Calculated properties

tetragonal CdSn<sub>3</sub>Se<sub>4</sub> (110) (P4/mmm), 8.8 Å thick film | PBEsol | theoretical energy band gap: 0.00 eV
TiNbN (P4/nmm) | HSEsol | theoretical energy band gap: 0.00 eV
HfZrO<sub>4</sub> (Pmmn) | r2SCAN | theoretical energy band gap: 4.78 eV
Cu4Zr7S16 (R3m) | HSE06 | theoretical energy band gap: 1.09 eV
IrAlF6 (R-3) | HSE06 | theoretical energy band gap: 4.40 eV
triclinic C<sub>16</sub>H<sub>2</sub>Br<sub>2</sub>F<sub>10</sub>N<sub>4</sub> (P-1), pressurized to 2 GPa | HISS | theoretical energy band gap: 3.00 eV
Mg4Sb2N (I4/mmm) | PBEsol+D3(BJ) | theoretical energy band gap: 0.00 eV
monoclinic Sr<sub>3</sub>CrTi<sub>2</sub>O<sub>9</sub> (C2/m) | HSE06 | theoretical energy band gap: 1.79 eV
2H-SnS<sub>2</sub> (P-3m1) | G0W0 with spin-orbit coupling | theoretical energy band gap: 2.45 eV [expt.: band gap = 2.1 eV (n-type)]
galena (PbS) (Fm-3m) | r2SCAN | theoretical energy band gap: 0.69 eV [expt.: band gap = 0.4 eV (galena)]
monoclinic Fe<sub>2</sub>P<sub>2</sub>O<sub>7</sub> (C2/m), uniaxial [010] strain of +0.5% | r2SCAN (remark: doubtful: this method may have relaxed the cell to another structure than the given one) | theoretical energy band gap: 0.23 eV
monoclinic Lu<sub>11</sub>Y<sub>5</sub>O<sub>24</sub> (C2) | HSE06 | theoretical energy band gap: 5.53 eV
Li2MgIn (Fm-3m) | r2SCAN | theoretical energy band gap: 0.00 eV
KLa2OsO6 (P21/c) | HSE06 | theoretical energy band gap: 2.80 eV
monoclinic Rb<sub>2</sub>H<sub>2</sub>Te (C2/c) | HSE06 | theoretical energy band gap: 3.98 eV
MoN (P63/mmc), +1.6% uniaxial strain along [1-100] | HSE06 | theoretical energy band gap: 0.00 eV [expt.: unstrained MoN (P63mc): band gap = 0 eV (a metal, no gap)]
orthorhombic (H<sub>3</sub>O)<sub>2</sub>H<sub>2</sub>P<sub>2</sub>O<sub>6</sub> (Pccn) | HSE06 | theoretical energy band gap: 7.45 eV
BaSrPBr (R3m) | DSH | theoretical energy band gap: 2.60 eV
NiGaAs (F-43m) | HSE06 | theoretical energy band gap: 0.00 eV
trigonal Mn<sub>2</sub>Fe<sub>3</sub>Zn<sub>4</sub> (P-3m1), pressurized to 12 GPa | HSE06 | theoretical energy band gap: 0.00 eV
monoclinic K<sub>2</sub>Tl<sub>3</sub>GaBr<sub>6</sub> (C2/m) | HSE06 | theoretical energy band gap: 3.09 eV
cubic MgRhAgGa (F-43m) | HSE06 | theoretical energy band gap: 0.00 eV
monoclinic ZrMo<sub>2</sub>O<sub>8</sub> (C2/c) | HSE06 | theoretical energy band gap: 4.40 eV
orthorhombic OsSi<sub>2</sub> (Cmce) | HSE06 | theoretical energy band gap: 1.43 eV [expt.: band gap = 1.4 eV (β-FeSi2 type, orthorhombic, 300 K, indirect)]